Computed values

DFT (r2SCAN) gives ErGa2 in P6/mmm a volume per atom of 20.2 Å^3/atom. When ErGa2 (P6/mmm) is measured, the volume is 20.26 Å³/atom (diffraction).

DFT (r2SCAN) gives LaAg2Si2 in I4/mmm a volume per atom of 19.8 Å^3/atom. In experiments on it, the volume is 19.63 Å³/atom (diffraction).

DFT (r2SCAN) gives PbAl4O7 in Pmn21 a volume per atom of 13.5 Å^3/atom.

rev-vdW-DF2 predicts that NCl in Fm-3m has a volume per atom of 12.5 Å^3/atom.

DFT (r2SCAN) gives Y3Zn2Al in P-3m1 a volume per atom of 23.0 Å^3/atom.

PET-MAD-S 1.6 (machine-learned potential) predicts that AuAg8 in I4/mmm has a volume per atom of 17.5 Å^3/atom.

DFT (r2SCAN) gives Na2CdPuS4 in P2/m a volume per atom of 22.2 Å^3/atom.

DFT (r2SCAN) predicts that Ag3AuIn8 in Pm-3m has a volume per atom of 24.1 Å^3/atom.